DFT results

At the r2SCAN+rVV10 shifted to the HSE06 gap level, triclinic C40H24N6O8Zn2 (space group P-1, no. 2) shows a n(589 nm) at 27° from the a axis of 1.63, a refractive index at 589 nm at 19° to the c axis of 2.06 and a principal refractive index at 589 nm (36° from b) of 2.17.

According to r2SCAN+rVV10 shifted to the HSE06 gap, monoclinic Hg7P4Br6 (space group P21/c, no. 14) has a b-axis refractive index at 589 nm of 2.84, a refractive index at 589 nm at 39° to the c axis of 2.87 and a n(589 nm) at 25° from the a axis of 2.99.

At the r2SCAN shifted to the HSE06 gap level, rhombohedral MgHfO3 (space group R3c, no. 161) shows a refractive index for 589 nm light polarised normal to the c axis of 1.95 and a refractive index for 589 nm light polarised parallel to the c-axis of 1.91.

According to r2SCAN shifted to the HSE06 gap+SOC, hexagonal LaI2F (space group P63/mmc, no. 194) has a refractive index for 589 nm light polarised normal to the c axis of 2.14 and a refractive index for 589 nm light polarised parallel to the c-axis of 2.21.

At the r2SCAN+rVV10 shifted to the HSE06 gap level, triclinic C16H20NiO10 (space group P-1, no. 2) shows a n(589 nm) at 48° from the a axis of 1.54, a principal refractive index at 589 nm (33° from b) of 1.88 and a refractive index at 589 nm at 38° to the c axis of 2.08.

At the r2SCAN shifted to the HSE06 gap level, TiNF (space group P4/nmm) shows a refractive index for 589 nm light polarised normal to the c axis of 3.54 and a refractive index for 589 nm light polarised parallel to the c-axis of 2.14.

Experiment gives LiNbO3 (R3c) a refractive index of 2.2 (at 1500 nm, in the basal plane). Experiment gives LiNbO3 (trigonal, R3c) a refractive index of 2.2 (single crystal, at 633 nm, along c). At the r2SCAN shifted to the HSE06 gap level, rhombohedral LiNbO3 (space group R3m, no. 160) shows a refractive index for 589 nm light polarised normal to the c axis of 2.16 and a refractive index for 589 nm light polarised parallel to the c-axis of 2.01.

At the r2SCAN shifted to the HSE06 gap level, orthorhombic Y3AsO6 (space group Cmc21, no. 36) shows an a-axis refractive index at 589 nm of 2.02, a b-axis refractive index at 589 nm of 2.03 and a refractive index for 589 nm light polarised parallel to the c-axis of 1.99.

At the r2SCAN shifted to the HSE06 gap+SOC level, monoclinic SbAtBr2 (space group C2/m, no. 12) shows a n(589 nm) at 37° from the a axis of 2.79, a refractive index at 589 nm at 51° to the c axis of 3.77 and a b-axis refractive index at 589 nm of 4.08.

At the r2SCAN+rVV10 shifted to the HSE06 gap level, Cs4HTeBr (space group I4mm) shows a refractive index for 589 nm light polarised normal to the c axis of 1.94 and a refractive index for 589 nm light polarised parallel to the c-axis of 1.95.

At the r2SCAN+U+rVV10 shifted to the HSE06 gap level, TlPbVBr6 (space group P312) shows a refractive index for 589 nm light polarised normal to the c axis of 2.54 and a refractive index for 589 nm light polarised parallel to the c-axis of 2.12.

According to r2SCAN+rVV10 shifted to the HSE06 gap, InAlS3 (space group P21/m) has a refractive index at 589 nm at 6° to the c axis of 2.43, a b-axis refractive index at 589 nm of 2.47 and a refractive index n for 589 nm light polarised nearly normal to the b–c plane of 2.75.

According to r2SCAN shifted to the HSE06 gap, BiZn2VO6 (space group P-1) has a refractive index at 589 nm at 25° to the c axis of 2.17, a principal refractive index at 589 nm (37° from b) of 2.20 and a n(589 nm) at 24° from the a axis of 2.23.

At the r2SCAN shifted to the HSE06 gap level, trigonal CaSn(SO4)2 (space group P-3m1, no. 164) shows a refractive index for 589 nm light polarised normal to the c axis of 1.74 and a refractive index for 589 nm light polarised parallel to the c-axis of 1.80.

According to r2SCAN+rVV10 shifted to the HSE06 gap, Ba3NS (space group C2/c) has a b-axis refractive index at 589 nm of 2.36, a n(589 nm) at 24° from the a axis of 2.39 and a refractive index at 589 nm at 32° to the c axis of 2.78.

According to r2SCAN shifted to the HSE06 gap, monoclinic TaVCo2Sn2 (space group Pm, no. 6) has a b-axis refractive index at 589 nm of 6.87, a refractive index at 589 nm at 12° to the c axis of 7.19 and a n(589 nm) at 31° from the a axis of 7.23.

According to r2SCAN shifted to the HSE06 gap, orthorhombic MgSn2O5 (space group Cmcm, no. 63) has an a-axis refractive index at 589 nm of 1.83, a b-axis refractive index at 589 nm of 1.87 and a refractive index for 589 nm light polarised parallel to the c-axis of 1.86.

At the r2SCAN+rVV10 shifted to the HSE06 gap level, monoclinic Sb2F7 (space group P21/m, no. 11) shows a n(589 nm) at 31° from the a axis of 1.62, a refractive index at 589 nm at 26° to the c axis of 1.69 and a b-axis refractive index at 589 nm of 1.70.

According to r2SCAN+U shifted to the HSE06 gap, ScCr3O9 (space group Cc) has a refractive index at 589 nm at 48° to the c axis of 2.25, a b-axis refractive index at 589 nm of 2.79 and a n(589 nm) at 12° from the a axis of 2.84.

At the r2SCAN+U shifted to the HSE06 gap level, orthorhombic CrTaO4 (space group Cmmm, no. 65) shows an a-axis refractive index at 589 nm of 2.38, a b-axis refractive index at 589 nm of 2.12 and a refractive index for 589 nm light polarised parallel to the c-axis of 2.35.

According to r2SCAN shifted to the HSE06 gap, RbBeMnS3 (space group Cmcm) has an a-axis refractive index at 589 nm of 3.26, a b-axis refractive index at 589 nm of 2.36 and a refractive index for 589 nm light polarised parallel to the c-axis of 2.53.

Experiment gives Ga2O3 (Pna21) a refractive index of 1.94 (film, 185 nm, at 633 nm, spectroscopic ellipsometry). At the r2SCAN shifted to the HSE06 gap level, kappa-Ga2O3 (space group Pna21) shows an a-axis refractive index at 589 nm of 1.93, a b-axis refractive index at 589 nm of 1.91 and a refractive index for 589 nm light polarised parallel to the c-axis of 1.91.

According to r2SCAN+rVV10 shifted to the HSE06 gap, tetragonal CdIn4I6 (space group P4/mnc, no. 128) has a refractive index for 589 nm light polarised normal to the c axis of 3.26 and a refractive index for 589 nm light polarised parallel to the c-axis of 3.09.

At the r2SCAN shifted to the HSE06 gap level, orthorhombic AcO(NO3) (space group Pmmn, no. 59) shows an a-axis refractive index at 589 nm of 1.74, a b-axis refractive index at 589 nm of 1.94 and a refractive index for 589 nm light polarised parallel to the c-axis of 1.95.